Calculated properties

r2SCAN predicts that MnCoPtNi (Pmmm) (+0.75% biaxial strain in the (001) plane) has a minimum optical phonon frequency ω$_{min}$ at the Γ point (imaginary modes negative) of 151.1 cm^-1. PBEsol gives LaYTl$_{2}$S$_{4}$ (P2/m) (+1.6% biaxial strain in the (001) plane) a minimum optical phonon frequency ω$_{min}$ at the Γ point (imaginary modes negative) of 34.17 cm^-1, an average high-frequency dielectric constant of 7.357 and a mean long-wavelength refractive index of 2.712. HISS+SOC gives Ra$_{3}$BaO$_{4}$ (Cmmm) a minimum optical phonon frequency ω$_{min}$ at the Γ point (imaginary modes negative) of 46.21 cm^-1. BEEF-vdW gives ScCd$_{2}$ (P6/mmm) (on the lattice of ScZn2) a minimum optical phonon frequency ω$_{min}$ at the Γ point (imaginary modes negative) of -32.56 cm^-1. r2SCAN gives PbSnO$_{3}$ (R$\bar{3}$) (at 3 GPa) a minimum optical phonon frequency ω$_{min}$ at the Γ point (imaginary modes negative) of 93.59 cm^-1, an average high-frequency dielectric constant of 4.679, a mean long-wavelength refractive index of 2.163 and an optical birefringence (extraordinary minus ordinary) of -0.061. HSE06 gives BaAuZn$_{2}$ (R3m) a minimum optical phonon frequency ω$_{min}$ at the Γ point (imaginary modes negative) of 50.27 cm^-1. MACE-MPA-0 (machine-learned potential) gives Nb$_{4}$Ti$_{2}$Mo$_{3}$ (P$\bar{3}$m1) a minimum optical phonon frequency ω$_{min}$ at the Γ point (imaginary modes negative) of 109.4 cm^-1. PBEsol gives Mg$_{2}$Cd$_{3}$S$_{2}$Te$_{3}$ (Imm2) a minimum optical phonon frequency ω$_{min}$ at the Γ point (imaginary modes negative) of 30.51 cm^-1. BEEF-vdW gives CuAu-ordered CuInS$_{2}$ (+2% biaxial strain in the (100) plane) a minimum optical phonon frequency ω$_{min}$ at the Γ point (imaginary modes negative) of 61.67 cm^-1. Stillinger-Weber (force field) predicts that Cd2HgS2Te (Imm2) has a minimum optical phonon frequency ω$_{min}$ at the Γ point (imaginary modes negative) of 65.35 cm^-1. r2SCAN predicts that Hg$_{2}$Ge$_{2}$P$_{3}$As (C2) has a minimum optical phonon frequency ω$_{min}$ at the Γ point (imaginary modes negative) of 35.32 cm^-1. PBEsol predicts that Cs$_{3}$K$_{2}$LiSb$_{2}$ (R$\bar{3}$m) has a minimum optical phonon frequency ω$_{min}$ at the Γ point (imaginary modes negative) of 33.01 cm^-1. WC gives CdSnSe$_{2}$ (P4/mmm) (on the lattice of CdHgSe2) a minimum optical phonon frequency ω$_{min}$ at the Γ point (imaginary modes negative) of 37.90 cm^-1. rev-vdW-DF2 gives HfS$_{2}$ (R$\bar{3}$m) (at 0.5 GPa) a minimum optical phonon frequency ω$_{min}$ at the Γ point (imaginary modes negative) of 143.2 cm^-1. SevenNet-0 (machine-learned potential) gives MgZrAuAg (F-43m) a minimum optical phonon frequency ω$_{min}$ at the Γ point (imaginary modes negative) of 69.34 cm^-1. HSE06 predicts that AgPtCuAl (Pmmm) has a minimum optical phonon frequency ω$_{min}$ at the Γ point (imaginary modes negative) of 86.15 cm^-1. PET-OMat-S (machine-learned potential) gives CaLa$_{2}$Ir (R3m) (at 4 GPa) a minimum optical phonon frequency ω$_{min}$ at the Γ point (imaginary modes negative) of 71.73 cm^-1. vdW-DF3-opt2 predicts that hexagonal-diamond Ge (-1% uniaxial strain along [1-100]) has a minimum optical phonon frequency ω$_{min}$ at the Γ point (imaginary modes negative) of 29.88 cm^-1. r²SCAN+D3(BJ) gives Sc2S3 (R-3) (at 1.5 GPa) a minimum optical phonon frequency ω$_{min}$ at the Γ point (imaginary modes negative) of 131.7 cm^-1, an average high-frequency dielectric constant of 7.172, a mean long-wavelength refractive index of 2.678 and an optical birefringence (extraordinary minus ordinary) of -0.118. SevenNet-0 (machine-learned potential) gives TaMoIr10 (C2/m) a minimum optical phonon frequency ω$_{min}$ at the Γ point (imaginary modes negative) of 42.79 cm^-1. HSE06 gives Pb3ZnSe4 (P4/mmm) a minimum optical phonon frequency ω$_{min}$ at the Γ point (imaginary modes negative) of -122.1 cm^-1. optB88-vdW gives Rb3MoO3F3 (R3) a minimum optical phonon frequency ω$_{min}$ at the Γ point (imaginary modes negative) of 50.97 cm^-1. PET-MAD-S 1.6 (machine-learned potential) predicts that K$_{2}$ZrWO$_{6}$ (Fm$\bar{3}$m) has a minimum optical phonon frequency ω$_{min}$ at the Γ point (imaginary modes negative) of 96.50 cm^-1, a direction-averaged lattice contribution to the thermal conductivity at 300 K of 6.781 W/mK and an isotropic average of the lattice thermal conductivity tensor at 300 K in the absence of isotopic disorder of 6.832 W/mK. r2SCAN predicts that Ba$_{2}$TiPbO$_{6}$ (Fm$\bar{3}$m) has a minimum optical phonon frequency ω$_{min}$ at the Γ point (imaginary modes negative) of 72.26 cm^-1, an average high-frequency dielectric constant of 5.522, a mean long-wavelength refractive index of 2.350 and an optical birefringence (extraordinary minus ordinary) of 0.000. r2SCAN predicts that Sn$_{3}$Se$_{4}$ (Pbam) (on the lattice of Pb3Se4) (remark: doubtful: it relaxed to a cell whose proportions differ from the given one's by over 8%) has a minimum optical phonon frequency ω$_{min}$ at the Γ point (imaginary modes negative) of 17.33 cm^-1. HSE06 gives BaMoS$_{3}$ (Pm$\bar{3}$m) a minimum optical phonon frequency ω$_{min}$ at the Γ point (imaginary modes negative) of 68.03 cm^-1. r2SCAN predicts that LaTaO$_{4}$ (Cmc2$_{1}$) (+2% uniaxial strain along [010]) has a minimum optical phonon frequency ω$_{min}$ at the Γ point (imaginary modes negative) of 55.31 cm^-1, an average high-frequency dielectric constant of 4.672 and a mean long-wavelength refractive index of 2.161. In the lab, unstrained LaTaO4 (monoclinic P21/c) shows an electronic permittivity of 4.63 (ceramic, 300 K, infrared reflectivity fit). PET-OMAD-S+D3(BJ) (machine-learned potential) predicts that InGaAlP3 (Cm) has a minimum optical phonon frequency ω$_{min}$ at the Γ point (imaginary modes negative) of 71.26 cm^-1, a direction-averaged lattice contribution to the thermal conductivity at 300 K of 27.67 W/mK and an isotropic average of the lattice thermal conductivity tensor at 300 K in the absence of isotopic disorder of 27.89 W/mK. r2SCAN gives LaLu$_{3}$N$_{2}$Se$_{2}$F$_{2}$ (Cm) (-0.5% biaxial strain in the (010) plane) a minimum optical phonon frequency ω$_{min}$ at the Γ point (imaginary modes negative) of 65.77 cm^-1, an average high-frequency dielectric constant of 5.598 and a mean long-wavelength refractive index of 2.366. PBEsol predicts that LiTaRuSi (F-43m) has a minimum optical phonon frequency ω$_{min}$ at the Γ point (imaginary modes negative) of 212.9 cm^-1, an average high-frequency dielectric constant of 21.14, a mean long-wavelength refractive index of 4.597 and an optical birefringence (extraordinary minus ordinary) of 0.000. PBEsol gives hcp Cd (P63/mmc) a minimum optical phonon frequency ω$_{min}$ at the Γ point (imaginary modes negative) of 36.98 cm^-1, a phonon contribution to the basal-plane electrical resistivity at 300 K of 8.692 μΩ-cm, a phonon-limited electrical resistivity ρ$_{c}$ at 300 K of 13.00 μΩ-cm, an electron-phonon coupling constant λ of 0.585 and an electron mean free path λ (300 K) of 12.94 nm. Experimentally, it has a resistivity of 6.8 μΩ cm (in the basal plane, 298 K), a resistivity of 7.79 μΩ cm (hexagonal, single crystal, along c, 273 K) and an electron–phonon coupling constant of 0.38 (hcp). HSE06 predicts that CdZnSi$_{2}$As$_{4}$ (I$\bar{4}$) (+1% biaxial strain in the (100) plane) has a minimum optical phonon frequency ω$_{min}$ at the Γ point (imaginary modes negative) of 64.70 cm^-1.